Calculated properties

Formula  Symmetry  Case  Theory  Remark  Result  expt.
hafnium oxysulfide  P213  substitutional Fe impurity at the Hf site (FeHf)  DFT-HSE06  -  (1-/0) acceptor level above the valence band 0.33 eV; (1-/0) acceptor level below the conduction band 3.68 eV; (2-/1-) double acceptor level above the valence band 1.97 eV; (2-/1-) double acceptor level below the conduction band 2.04 eV  -
Tl2CaPaTe4  P2/m  -  r²SCAN+rVV10  -  6s-projected electron count per Tl site in the occupied bands 1.9; occupied Tl 6s band center relative to the valence band maximum -5.64 eV; 6p-projected electron count per Tl site in the occupied bands 1.0; 6d-projected electron count per Pa site in the occupied bands 2.6; 5f-projected electron count per Pa site in the occupied bands 1.8; occupied Pa 5f band center relative to the valence band maximum -1.30 eV  -
MoO(PO4)  Fdd2  -  r²SCAN+U  Some of its fitted couplings may be false, so none of these values can be relied on  Weiss temperature -4.9 K  MoO(PO4) (P4/n): Curie-Weiss temperature -4 K (give or take 1, in the basal plane, from the magnetic susceptibility, on a single crystal)
monosodium phosphoramidate  P63  N on the O site (NO)  r²SCAN with HSE06 band edges  -  number of unpaired electrons per defect of charge +1 2; number of unpaired electrons per defect of charge 0 1; number of unpaired electrons per defect of charge -1 0.00  -
SrSe2  I4/mcm  -  HSE06+SOC  -  intrinsic Seebeck coefficient at 900 K -67 μV K⁻¹  -
CaNi2Si3  C2/m  -  DFT-r2SCAN  -  N(EF) 0.24 per eV per atom  -
LiBa2AlSi2  Ibam  -  DFT-r2SCAN  -  mean Bader effective charge QB of Li 0.85 e; mean Bader effective charge QB of Ba 1.14 e; mean Bader effective charge QB of Al 1.45 e; mean Bader effective charge QB of Si -2.30 e  -
Sc2Si9B36C  Cm  (20-1) surface plane, terminated by 2 Sc over Si, from the bulk band edges  DFT-HSE06  -  surface EA 3.9 eV  -
Ca2RhPt3Ge4  P-4m2  -  DFT-r2SCAN  -  4d-projected electron count per Rh site in the occupied bands 8.4; occupied Rh 4d band center relative to the Fermi level -2.92 eV; 5d-projected electron count per Pt site in the occupied bands 9.0; occupied Pt 5d band center relative to the Fermi level -4.13 eV; 4s-projected electron count per Ge site in the occupied bands 1.5; occupied Ge 4s band center relative to the Fermi level -9.26 eV  -
Hf4Rh5Ir  C2/m  -  DFT-r2SCAN  -  real part of the dielectric function at 633 nm 4.9; imaginary part of the dielectric function at 633 nm 24  -
baddeleyite (zirconia)  -  substitutional Mg impurity at the Zr site paired with a substitutional Ga impurity at the Zr site (MgZr–GaZr)  PBE0  the host may rearrange around Ga_Zr–Mg_Zr(-1)  (3-/1-) transition level above the valence band 2.26 eV  -
Pa2GeO6  C2/c  -  DFT-r2SCAN  -  crystal density 7.87 g/cc; decomposition energy ΔEd (compound minus competing phases) 115 meV per atom; cohesive energy 6.92 eV atom⁻¹  -